First-principles data

Formula	Symmetry	Functional	Remark	Result	lab value
Sb2SeTe2	Pnma	HSE06	-	calculated largest energy gap near the Fermi level 0.755 eV; calculated electronic gap between occupied and empty levels 0.755 eV	Sb2SeTe2 (R-3m): band gap 0.34 eV (296 K, optical transmission)
NaMgIn(SO4)3	R3c	r2SCAN	-	⟨q_Bader⟩(Na) 0.92 e; ⟨q_Bader⟩(Mg) 1.81 e; ⟨q_Bader⟩(In) 2.18 e; ⟨q_Bader⟩(S) 4.15 e; ⟨q_Bader⟩(O) -1.45 e	-
ordered CuGa0.5Al0.5SeS	C2	r2SCAN	-	zz component of the Ga electric-field-gradient tensor in its principal axis system 0.86 ×10²¹ V/m²; asymmetry parameter η of the Ga EFG tensor 0.11; Ga quadrupolar coupling constant C_Q (absolute value) 3.55 MHz; highest NQR transition frequency for Ga 1.78 MHz; zz component of the Al electric-field-gradient tensor in its principal axis system 0.29 ×10²¹ V/m²; asymmetry parameter η of the Al EFG tensor 0.17	-
melt-quenched amorphous S-Sb-Si (9 at.% Sb and 6 at.% Si, balance S)	-	HSE06	a learned potential made the glass	calculated electronic gap not counting tail states 2.76 eV	-
Cs2LaBiSe4	P2/m	vdW-DF-cx	-	conduction-band effective mass 0.33 m_e	-
sodium silver plutonium iodide NaAgPuI6	P312	r2SCAN+rVV10	-	in-plane (ab) hole effective mass 2.0 m_e; hole eff. mass (c direction) 1.3 m_e	-
lanthanum yttrium scandium oxide La3YSc2O9	P3m1	PBEsol	-	E_form -3.5 eV atom⁻¹	-
strontium nickel bismuth antimonide SrNi2BiSb	P21/m	r2SCAN	-	Bi quadrupolar coupling constant C_Q (absolute value) 451 MHz; highest NQR transition frequency for Bi 75.1 MHz; zz component of the Sb electric-field-gradient tensor in its principal axis system 2.70 ×10²¹ V/m²; asymmetry parameter η of the Sb EFG tensor 0.93; Sb quadrupolar coupling constant C_Q (absolute value) 35.5 MHz; highest NQR transition frequency for Sb 9.48 MHz	-